Li₆OsO₆ (R3̄), 189Os nuclear gamma resonance (NGR) spectrum
functional: DFT (r2SCAN)
δ(Os) relative to the ¹⁸⁹Ir source: -1.04 mm/s

AlRuNi₂C (P4/mmm)
functional: PBEsol+DMFT
largest screened d-shell local moment in the paramagnetic phase: 0.111 μB
highest instantaneous on-site magnetic moment of the d electrons: 1.487 μB
QP mass enhancement: 1.217

zirconium disulfide (Pbca)
functional: PET-MAD-S 1.6 (machine-learned potential)
remark: without LO-TO splitting
ω_max(Γ): 396 1/cm
experimental value: ZrS2 (P-3m1): highest zone-centre phonon 335 cm⁻¹ (Raman at room temperature)

CoBr3 (C2/m)
functional: hybrid DFT (HSE06)
calculated band gap E_g: 2.48 eV

Ti₅Rh (Cmmm)
functional: DFT (r2SCAN)
average atomic basin volume of titanium from Bader analysis: 14.6 Å3
average atomic basin volume of rhodium from Bader analysis: 24.6 Å3

Rh₆In₂C (Fm3̄m)
functional: DFT (r2SCAN)
density of electronic states at ε_F: 0.71 per eV per atom

ZnIn2HfO6 (R3)
functional: r2SCAN+D3(BJ)
remark: without LO-TO splitting
ω_max(Γ): 677 1/cm

CsLiLaRuO₆ (F4̄3m)
functional: DFT (PBEsol)
mean atomic volume: 15.2 Å³/atom

HgSb₂I₆ (P3̄1m)
functional: r2SCAN+rVV10
nearest-neighbour Sb–I distance: 3.04 Å
nearest-neighbour Hg–I distance: 3.54 Å

aluminum vanadate (F4̄3m)
functional: SCAN
mean atomic volume: 21.0 Å³/atom

lanthanum diselenide (Pma2)
functional: hybrid DFT (HSE06)
calculated band gap E_g: 0.53 eV
experimental value: LaSe2 (P21/c): band gap 1.06 eV (film, optical transmission)

2D heterostructure Bi₂Te₂Se/GeH
functional: HSE06 with r2SCAN's spin-orbit shift
calculated E_g(GeH): 1.95 eV

TaFe₄Rh (F4̄3m)
functional: DFT (r2SCAN)
elastic stiffness C11: 287 GPa
elastic stiffness C12: 146 GPa
elastic stiffness C44: 102 GPa

Mg₂Rh₃Al (Cmmm)
functional: DFT (r2SCAN)
imaginary part of the interband dielectric function at 0.5 eV: 35
imaginary part of the interband dielectric function at 0.75 eV: 27
imaginary part of the interband dielectric function at 1 eV: 17
imaginary part of the interband dielectric function at 1.25 eV: 12
imaginary part of the interband dielectric function at 1.5 eV: 11
imaginary part of the interband dielectric function at 2 eV: 13

Ni₇Cu₂ (P6̄2m)
functional: SCAN+rVV10
mean density of states in a window of roughly ±0.2 eV centred on E_F: 0.794 states/eV per atom
spin polarization near the Fermi level: -64.61 %
maximum local spin moment: 0.742 μB

tetragonal palladium oxide (P4₂/mmc), +1% strain applied along the [001] axis
functional: OFR2
calculated band gap E_g: 0.00 eV
experimental value: unstrained PdO (P42/mmc): band gap 1.0 eV

Ag₂ZnMnO₄ (P2/m)
functional: r2SCAN+U
CBM effective mass: 1.50 m0

Ibam Ba2ZnSb2(010) on I4/mmm Ba2HfS4(001)
functional: r2SCAN+rVV10 with HSE06 band edges
valence band offset of Ba₂ZnSb₂ with respect to Ba₂HfS₄: 1.91 eV
conduction band offset of Ba₂ZnSb₂ with respect to Ba₂HfS₄: 0.897 eV

UCoGa (P6̄2m)
functional: DFT (r2SCAN)
formation energy per atom: -0.32 eV atom⁻¹

TiMo2Ru (Immm)
functional: DFT (r2SCAN)
mean density of states in a window of roughly ±0.2 eV centred on E_F: 0.613 states/eV per atom
mean Fermi speed: 5.788 10⁵ m/s
directionally averaged bare plasma frequency: 6.363 eV
bulk resistivity × MFP, directional mean: 8.049 10⁻¹⁶ Ω m²

Ba₂CrO₃Cl (P4/nmm)
functional: r2SCAN+U
energy above the convex hull: 0.0 meV atom⁻¹
volumetric mass density: 5.50 g/cm³

C₁₈H₁₅CrNO₃ (P1̄), F substituting for O (FO), on the 2i (0.41, 0.1, 0.03) site
functional: r2SCAN+rVV10 with HSE06 band edges
emission FWHM at 300 K for electron capture in charge state +1: 0.70 eV

GaRuNbO₆ (P2/c)
functional: DFT (r2SCAN)
maximum magnetic moment on an individual atom: 1.01 μB
μ_0M: 0.00 T
magnitude of the spin polarisation of the Fermi-level density of states: 0.00 %

RuWO₆ (P1̄)
functional: r2SCAN+rVV10
mean atomic volume: 11.5 Å³/atom